Computed values

Within PET-MAD-S 1.6 (machine-learned potential), B20 NiSi (space group P213) (+2.4% uniaxial strain along [001]) (remark: without LO-TO splitting) is found to have a highest phonon wavenumber at q = 0 (without LO–TO splitting) of 389 1/cm. When NiSi (Pnma) is measured, the highest zone-centre phonon is 398 cm⁻¹ (film, Raman scattering at room temperature).

tetragonal ordered Mg0.5Cd0.25Zn0.25O (space group I-42m, #121) was studied in r2SCAN+D3(BJ) (remark: without LO-TO splitting), where its highest phonon wavenumber at q = 0 (without LO–TO splitting) equals 539 1/cm.

Within SG4, orthorhombic CuRb3I2 (space group Immm, #71) (under biaxial strain of +0.5% in the (001) plane) (remark: without LO-TO splitting) is found to have a highest phonon wavenumber at q = 0 (without LO–TO splitting) of 74 1/cm.

rhombohedral TiSn2SiO6 (space group R3, #146) was studied in rVV10 (remark: without LO-TO splitting), where its highest phonon wavenumber at q = 0 (without LO–TO splitting) equals 689 1/cm.

Within LDA, monoclinic BiSAt (space group P2_1/m, #11) (remark: without LO-TO splitting) is found to have a highest phonon wavenumber at q = 0 (without LO–TO splitting) of 246 1/cm.

Within HSE06, trigonal CdSb2O6 (space group P-31m, #162) (remark: without LO-TO splitting) is found to have a highest phonon wavenumber at q = 0 (without LO–TO splitting) of 683 1/cm.

Within PBEsol, CdMoN2 (space group P63/mmc) (remark: without LO-TO splitting) is found to have a highest phonon wavenumber at q = 0 (without LO–TO splitting) of 651 1/cm.

tetragonal CoPtHf4 (space group P4/mmm, #123) was studied in PBEsol (remark: without LO-TO splitting), where its highest phonon wavenumber at q = 0 (without LO–TO splitting) equals 176 1/cm.

tetragonal Au5Sc (space group P4/mmm, #123) was studied in PET-OMAD-S (machine-learned potential) (remark: without LO-TO splitting), where its highest phonon wavenumber at q = 0 (without LO–TO splitting) equals 233 1/cm.

Within PET-OMat-S (machine-learned potential), tetragonal GaZn3Ca (space group I4mm, #107) (remark: without LO-TO splitting) is found to have a highest phonon wavenumber at q = 0 (without LO–TO splitting) of 201 1/cm.

Within PBEsol, CsRb3Te2 (space group P-4m2) (remark: without LO-TO splitting) is found to have a highest phonon wavenumber at q = 0 (without LO–TO splitting) of 85 1/cm.

Within HSE06, cubic ordered FrBa0.5Sr0.5F3 (space group Fm-3m, #225) (under biaxial strain of +1% in the (111) plane) (remark: without LO-TO splitting) is found to have a highest phonon wavenumber at q = 0 (without LO–TO splitting) of 410 1/cm.

Within rVV10, triclinic TiZrHfTeSe5 (space group P1, #1) (in the unit cell of HfZrTiTeS5) (remark: without LO-TO splitting) is found to have a highest phonon wavenumber at q = 0 (without LO–TO splitting) of 254 1/cm.

tetragonal Y2SbTe (space group P4/mmm, #123) was studied in HSE06 (remark: without LO-TO splitting), where its highest phonon wavenumber at q = 0 (without LO–TO splitting) equals 181 1/cm.

tetragonal InCd2AgS4 (space group I-42m, #121) (under biaxial strain of -4.5% in the (001) plane) was studied in LDA (remark: without LO-TO splitting), where its highest phonon wavenumber at q = 0 (without LO–TO splitting) equals 330 1/cm.

Within PET-MAD-S 1.6 (machine-learned potential), trigonal ordered Ga0.25Al0.75As0.75Sb0.25 (space group P3m1, #156) (under biaxial strain of +1.2% in the (0001) plane) (remark: without LO-TO splitting) is found to have a highest phonon wavenumber at q = 0 (without LO–TO splitting) of 370 1/cm.

cubic WV4Zr (space group F-43m, #216) (at 3 GPa) was studied in r2SCAN (remark: without LO-TO splitting), where its highest phonon wavenumber at q = 0 (without LO–TO splitting) equals 347 1/cm.

Within r2SCAN, 6H-perovskite Ir2ZrBa3O9 (remark: without LO-TO splitting) is found to have a highest phonon wavenumber at q = 0 (without LO–TO splitting) of 787 1/cm.

Within r2SCAN, Hg7Cu (space group Fmmm) (on the lattice of Ag7Cu) (remark: without LO-TO splitting) is found to have a highest phonon wavenumber at q = 0 (without LO–TO splitting) of 177 1/cm.

Within r2SCAN+rVV10, orthorhombic Sr5Si2P6 (space group Pbam, #55) (remark: without LO-TO splitting) is found to have a highest phonon wavenumber at q = 0 (without LO–TO splitting) of 459 1/cm.

V2Co3Ni (space group Cmmm) was studied in HSE06 (remark: without LO-TO splitting), where its highest phonon wavenumber at q = 0 (without LO–TO splitting) equals 328 1/cm.

monoclinic ScYSrTe4 (space group P2/m, #10) (under biaxial strain of +1.6% in the (001) plane) was studied in PET-OMAD-S (machine-learned potential) (remark: without LO-TO splitting), where its highest phonon wavenumber at q = 0 (without LO–TO splitting) equals 212 1/cm.

CuSc2O (space group R3m) (+3% biaxial strain in the (0001) plane, other dimensions held) was studied in HSE06 (remark: without LO-TO splitting), where its highest phonon wavenumber at q = 0 (without LO–TO splitting) equals 306 1/cm.

monoclinic CdAg2SiSSe3 (space group Cm, #8) ((001) in-plane biaxial strain of +2%, no out-of-plane cell relaxation) was studied in SevenNet-0 (machine-learned potential) (remark: without LO-TO splitting), where its highest phonon wavenumber at q = 0 (without LO–TO splitting) equals 428 1/cm.

Within LDA, tetragonal AlCoFe2C (space group P4/mmm, #123) (remark: doubtful; without LO-TO splitting) is found to have a highest phonon wavenumber at q = 0 (without LO–TO splitting) of 749 1/cm.

tetragonal SnIn (space group P4/mmm, #123) (+2% axial strain along [100] at fixed cross-section) was studied in LDA (remark: without LO-TO splitting), where its highest phonon wavenumber at q = 0 (without LO–TO splitting) equals 89 1/cm.

Within PBEsol, orthorhombic W4TaHf (space group Cmmm, #65) (remark: without LO-TO splitting) is found to have a highest phonon wavenumber at q = 0 (without LO–TO splitting) of 205 1/cm.

Within r2SCAN+rVV10, monoclinic Sr5BaS6 (space group C2/m, #12) (remark: without LO-TO splitting) is found to have a highest phonon wavenumber at q = 0 (without LO–TO splitting) of 253 1/cm.

Within PBEsol, monoclinic CuGe2As3 (space group Cc, #9) (remark: without LO-TO splitting) is found to have a highest phonon wavenumber at q = 0 (without LO–TO splitting) of 271 1/cm.

Within PET-OMat-S (machine-learned potential), Sr3Zr2Se7 (space group I4/mmm) (remark: without LO-TO splitting) is found to have a highest phonon wavenumber at q = 0 (without LO–TO splitting) of 243 1/cm.

Within PBEsol, cubic IrNbCa2O6 (space group Fm-3m, #225) (remark: without LO-TO splitting) is found to have a highest phonon wavenumber at q = 0 (without LO–TO splitting) of 883 1/cm.

Within r2SCAN, CsCl-type CoSc (remark: without LO-TO splitting) is found to have a highest phonon wavenumber at q = 0 (without LO–TO splitting) of 221 1/cm.